Simulation summary

When Mg<sub>2</sub>Cd<sub>3</sub>TeS<sub>4</sub> (space group I-4m2) is calculated with r2SCAN+SOC, the thermopower S (undoped, a direction, 900 K) is -191 μV K⁻¹ and the intrinsic Seebeck coefficient along the c axis at 900 K is -796 μV K⁻¹.

When HP-clinoenstatite MgSiO<sub>3</sub> (at 4 GPa) is calculated with r2SCAN (remark: without LO-TO splitting), the maximum zone-center phonon frequency (no LO-TO splitting) is 1093 cm-1. In the lab, MgSiO3 (R-3) at ambient pressure shows a highest zone-centre phonon of 802 cm⁻¹ (powder, 293 K, Raman spectroscopy).

We ran r2SCAN on lithium gadolinium tungsten oxide (LiGdW<sub>2</sub>O<sub>8</sub>) (space group P-1) and found that its volume is 12.6 Å3/atom.

We ran HSE06 on intermetallic LaRhNiGa<sub>2</sub> (space group I-4m2) and found that its heat of formation is -0.76 eV atom⁻¹.